* Mn3Sb2 in P4_2/nmc, tetragonal: hybrid DFT (HSE06) computed bandgap 1.14 eV
* InGaSe2 in Cm, monoclinic, nanosheet, 2 layers: r2SCAN+D3(BJ) computed bandgap 1.60 eV
* LuCl3 in Fm-3m: hybrid DFT (HSE06) computed bandgap 3.55 eV
* CsPbAsO4 in C2, monoclinic: DFT (r2SCAN) computed bandgap 3.97 eV
* Mg2ZnN2 in P3m1, trigonal: hybrid DFT (HSE06) computed bandgap 1.84 eV
* Zn(IO3)2 in P2_1, monoclinic: r2SCAN+rVV10 computed bandgap 3.58 eV; vs experiment: optical gap = 3.9 eV (at room temperature, by optical absorption)
* Si2GeSn in P-4m2, tetragonal, +2% biaxial strain in the (001) plane: DFT-PBE (remark: doubtful: so small a gap may close between the k-points) computed bandgap 0.04 eV
* BaSrO2 in P-6m2: hybrid DFT (HSE06) computed bandgap 4.09 eV